Compound; Space group; experiment; Method; K0 [GPa]
Mg2FeRh3 intermetallic; P4/mmm; -; r2SCAN; 150
AgPS3; P42/mnm; -; r²SCAN+rVV10; 21
monoclinic yttrium oxytungstate; -; -; r2SCAN; 165
Sr4SnTe5 (strontium tin telluride); R-3m; -; r²SCAN+rVV10; 38
MgPt5Bi intermetallic; P4/mmm; -; r2SCAN; 170
normal spinel zinc ferrite; -; bulk modulus = 174 GPa (powder, synchrotron X-ray diffraction in He or Ne); r²SCAN+U; 184
Mg2Zr2Ti intermetallic; I4/mmm; -; r2SCAN; 67
Na10TaGaP6 (sodium tantalum gallium phosphide); P21/c; -; r2SCAN; 33
cesium calcium iodide (CsCaI3); Cmcm; -; PBEsol; 15
KHgTlCl6 (potassium mercury thallium chloride); P312; -; PET-OMAD-S (machine-learned potential); 14
C14 ErMg2; -; -; r2SCAN; 46
Y3Mg3RhCu2; P-62m; -; r2SCAN; 68
Sb4As2Te2Se; P-3m1; -; r²SCAN+rVV10; 33
Y2Ag2TeSe3; Cm; -; r²SCAN+rVV10; 58
V2Fe4GeSi; P4/mmm; -; r2SCAN; 194
Mg3Ir3Zn2B (magnesium iridium zinc boride); P-62m; -; r2SCAN; 158